DFT results

Crystal	Space group	Case	Theory	Remark	Result	lab value
Ca2Ag2STeF2	P4mm	-	HSE06 hybrid DFT	-	calculated direct band gap 1.806 eV	-
cuprite (Cu2O)	-	(111) biaxial strain, ε∥ = +3%, ε⊥ = 0	RS-DDH	-	calculated direct band gap 1.490 eV	unstrained Cu2O (cuprite, Pn-3m): band gap 2.17 eV
Ba3Lu4O9	R3	-	HISS+SOC	-	calculated direct band gap 5.694 eV	band gap 5.64 eV (powder, diffuse reflectance)
ordered AlP0.6As0.4	Imm2, #44	pressurized to 2 GPa	GW (G0W0@r²SCAN)	-	calculated direct band gap 2.112 eV	-
Hg2Cd4S3Se3	P3m1	+0.8% biaxial strain in the (0001) plane	GGA-PBEsol	doubtful: the gap is so narrow that the bands may be crossed or inverted	calculated direct band gap 0.055 eV	-
tin hafnium bromide SnHfBr6	C2/m, #12	-	HSE06+D3	-	calculated direct band gap 3.109 eV; Voigt–Reuss–Hill shear modulus 8.02 GPa; VRH Young's modulus 20.26 GPa; ν_VRH 0.263	-
lead cadmium selenide Pb5CdSe6	C2/m, #12	(010) surface, t_film = 19.1 Å	DFT-LDA	-	calculated direct band gap 0.582 eV	-
LiCu2AgZrSe4	P-42m, #111	-	DD-RSH-CAM	-	calculated direct band gap 3.315 eV	-